Crystal & Symmetry & Method & Remark & Result & expt. \\
\hline
trigonal BGa$_{2}$Sb$_{3}$ & P3m1, trigonal & PET-OMAD-S (machine-learned potential) & - & cell volume per atom 25 Å³ per atom & - \\
kesterite Cu2CdGeS4 & I-4 & r2SCANh & - & calculated bandgap energy 1.6 eV & Cu2CdGeS4 (Pmn21): band gap = 2.04 eV (powder, external quantum efficiency edge) \\
tetragonal CeIrGe₃ & I4mm & r2SCAN meta-GGA & - & Ce 5d partial density of states at the Fermi level per eV per Ce atom 0.18; Ce 4f partial density of states at the Fermi level per eV per Ce atom 0.41; Ir 5d partial density of states at the Fermi level per eV per Ir atom 0.23; Ge 4s partial density of states at the Fermi level per eV per Ge atom 0.029; Ge 4p partial density of states at the Fermi level per eV per Ge atom 0.15 & - \\
orthorhombic NS$_{2}$Sc$_{4}$ & Cmmm, orthorhombic & r2SCAN meta-GGA & - & reflectance at a wavelength of 450 nm 37 %; reflectance at a wavelength of 550 nm 41 %; reflectance at a wavelength of 633 nm 46 %; reflectance at a wavelength of 650 nm 48 % & - \\
MgCd3Se4 & P-43m & r2SCAN+rVV10 & - & formation energy from the elements -0.9 eV per atom & - \\
tetragonal As$_{2}$SrZn$_{2}$ & I4/mmm, tetragonal & r2SCAN meta-GGA & - & cell volume per atom 22 Å³ per atom & - \\
orthorhombic Ca$_{2}$CuSi$_{3}$ & Fmmm, orthorhombic & r2SCAN meta-GGA & metallic, and in good metals electrons carry most of the heat & bulk/shear modulus ratio 1.27; longitudinal elastic wave velocity (v$_{l}$) 6.94 km s⁻¹; shear-wave speed c$_{s}$ 4.31 km s⁻¹; Debye velocity 4.75 km s⁻¹; Θ$_{D}$ 519 K; minimum lattice thermal conductivity κ$_{min}$ 1.2 W/(m·K) & - \\
orthorhombic SbSe$_{2}$Y$_{4}$ & Cmcm, orthorhombic & r2SCAN+rVV10 & - & rigidity modulus 29.0 GPa; elastic modulus 77.0 GPa; negative ratio of transverse to axial strain 0.33; crystal density 5.70 g/cm³; bulk modulus 75.3 GPa; universal anisotropy 1.3 & - \\